DFT results

When CaPtAs (I4₁md) is calculated with r²SCAN, the L* is 71, the CIELAB red-green coordinate a* is -5, the b* is 3 and the chroma (C*_ab) is 6.
When Ga₂AlAs₃ (C2) is calculated with PBEsol, the bulk modulus is 70 GPa.
When NbVO₄ (C2/m) is calculated with HSE06, the high-frequency dielectric constant ε_∞ is 4.60, the refractive index n is 2.15, the birefringence Δn is 0.084, the reflectivity below the band gap is 0.133 and the electronic contribution to the polarizability is 10.0 Å³ per formula unit.
We ran r²SCAN on AgFeS₂ (I4̄2d) and found that its conduction-band density-of-states effective mass is 1.4 m₀, its conduction band effective density of states N_c at 300 K is 4.1e+19 per cm³, its splitting between the lowest CB and the next like-spin CB is 0.17 eV, its hole mass is 1.1 m₀, its density-of-states mass m_d* for holes is 1.9 m₀ and its effective density of states for holes at T = 300 K is 6.4e+19 per cm³.
We ran r2SCAN+rVV10 on Bi₂SbAs (R3̄m) and found that its real part of the relative permittivity at 633 nm is -43 and its imaginary part of the relative permittivity at 633 nm is 7.0.
When BaPd₆Sb₄ (P6̄m2) is calculated with r²SCAN, the unscreened Drude plasma energy is 3.89 eV, the minimum unscreened plasma energy over polarizations is 3.55 eV, the energy of the lowest plasmon mode is 13.18 eV, the plasmonic quality factor −ε_1/ε_2 at 633 nm is 0.49, the fraction of incident sunlight absorbed by an opaque specimen is 40 % and the daylight transmittance of a 10 nm film is 41 %.
When HfCu8Au3 (R3m) is calculated with r²SCAN, the real part of the relative permittivity at 633 nm is -4.6 and the imaginary part of the relative permittivity at 633 nm is 19.
We ran r2SCAN+U on CsU(PO4)2 (C2/m) and found that its uranium site moment is 0.90 μB.
We ran r2SCAN+SOC on SrCu₄P₂ (R3̄m) and found that its density of states N(E) averaged over approximately E_F ± 0.2 eV is 0.202 states/eV per atom.
We ran r²SCAN on B5N4As (I-4) and found that its theoretical density is 4.231 g/cm³, its mean nearest-neighbor separation is 1.630 angstrom, its unit-cell parameter a is 6.126 angstrom, its cell parameter along the c axis is 3.870 angstrom and its avg. NN distance at the As site (4 neighbors) is 1.906 angstrom.
When H in an interstitial position in Sr₃P₁₄ (P2₁/c) is calculated with HSE06, the charge-state transition level (1+/1−) referenced to the VBM is 1.71 eV and the charge-state transition level (1+/1−) under the CBM is 0.83 eV.
When the (001) surface of Ba2Yb(BO3)2Cl (P21/m) (ending in Ba over Cl, from the bulk band edges) is calculated with r²SCAN, the CBM depth below vacuum is 3.6 eV.
We ran r2SCAN+rVV10 on hexagonal MoC(101̄0) grown on orthorhombic BiInO₃(010) (remark: this method failed a lab check: work of separation) and found that its separation work is 1.96 J m⁻².
When Fe₂CrAl (Fm3̄m) is calculated with r²SCAN, the magnetization M is 0.0 μB per atom. Experimentally, it has a saturation moment per atom of 0.3952 μB (2 K, SQUID).
We ran r²SCAN on Y₂ZrNiCu₂Al₃ (Amm2) and found that its g(E_F) is 0.72 per eV per atom.
When PuZn₂ (Fd3̄m) is calculated with r²SCAN, the reflectivity for light of wavelength 450 nm is 55 %, the reflectivity for light of wavelength 550 nm is 63 %, the reflectivity for light of wavelength 633 nm is 68 % and the reflectivity for light of wavelength 650 nm is 69 %.
We ran r²SCAN on the N–N complex (N_O–N_O) in Cu₂O (Pn3̄m) and found that its acceptor ionization energy (0/1−) is 0.30 eV and its charge-state transition level (1−/2−) referenced to the VBM is 0.68 eV.
When SrMnAl₁₁ (C2/m) is calculated with r²SCAN, the Mn quadrupolar coupling magnitude is 12.0 MHz and the maximum manganese nuclear quadrupole resonance (NQR) frequency is 3.59 MHz.
When amorphous Al₂O₃ with an Al₃Y metal gate is calculated with r²SCAN (remark: a learned potential made the glass; this method failed a lab check: effective work function on HfO₂), the effective work function is 3.63 eV.
We ran r²SCAN on Na₂HgCd₂Te₄(110) surface (C2/c) and found that its surface ionization potential (IP) is 5.5 eV.
When Ti₂SiGeO₈ (I4̄m2) (lattice parameters set to Zr₂SiGeO₈ values) is calculated with SCAN+rVV10, the hole effective mass (harmonic mean over directions) is 2.631 m₀ and the optical transition energy (median) is 5.295 eV.
When Ag₂BiScSe₄ (P2/m) is calculated with r2SCAN shifted to the HSE06 gap, the static index of refraction (electronic only) is 3.58, the high-frequency dielectric constant ε_∞ is 12.8, the RI at 589 nm is 5.05, the zero-frequency electronic birefringence Δn(0) is 0.357, the birefringence Δn at 589 nm is 1.304 and the energy at which direct absorption first reaches 1 per micrometre is 1.84 eV.
When Ca₂GaNbO₆(110) surface (C2/m) (terminated by half a plane of Ga over O) is calculated with r²SCAN, the outward relaxation of surface Ga atoms relative to the slab center is -0.66 angstrom.
When the Pd(3d) photoemission peak of D022 Pd₃In (reference: palladium, in space group 225) is calculated with r²SCAN, the core-electron binding energy (CEBE) measured from the Fermi level is 335.55 eV, the binding energy shift ΔE_B is 0.47 eV, the initial-state component of the XPS chemical shift is -0.12 eV and the screening contribution to ΔE_B is 0.60 eV.
When Ag₂AuTlTiTe₄ (P4̄2m) is calculated with PBEsol (remark: doubtful), the average high-frequency dielectric constant is 9.936 and the orientationally averaged refractive index in the long-wavelength limit is 3.152.
When LuNi2Si2 (I4/mmm) is calculated with r²SCAN, the C11 is 249 GPa, the C12 is 76.4 GPa, the C13 is 118 GPa, the C33 is 255 GPa, the C44 is 89.6 GPa and the C66 is 57.2 GPa.
When NaSn2Sb2 (R-3m) is calculated with r2SCAN+rVV10, the interband ε_2 at 0.5 eV is 2.1, the interband ε_2 at 0.75 eV is 13, the interband ε_2 at 1 eV is 21, the interband ε_2 at 1.25 eV is 7.3, the interband ε_2 at 1.5 eV is 11 and the interband ε_2 at 2 eV is 19.
When Li₂SrSnS₄ (I4̄2m) is calculated with r²SCAN (remark: signs depend on the cell's orientation), the ionic contribution to the Pockels coefficient r63 is 0.83 pm/V and the ionic contribution to the Pockels coefficient r41 is 0.28 pm/V.
We ran PET-OMAD-S (machine-learned potential) on monoclinic AlNbO₄ (C2/m) and found that its cell volume per atom is 12 Å^3/atom.
When the tetragonal Nb₄N₅(001)/hexagonal AlN(101̄0) interface is calculated with r2SCAN+rVV10 with HSE06 band edges (remark: this method failed a lab check: a barrier's change between two metals on one substrate), the electron barrier height is 2.58 eV and the hole barrier height is 3.06 eV.
We ran PET-OMat-S (machine-learned potential) on CoPtRu₂Si₅ (P3m1) and found that its C44 is 65.53 GPa, its ν_VRH is 0.421, its longitudinal acoustic velocity (polycrystalline average) is 5.266 km/s, its v_t (polycrystal) is 1.940 km/s and its elastic Debye temperature θ_D is 266.9 K.
We ran r²SCAN on SrGa (P1̄) and found that its Ga–Ga nearest-neighbor distance is 2.60 angstrom and its nearest-neighbour bond length d(Sr–Ga) is 3.23 angstrom.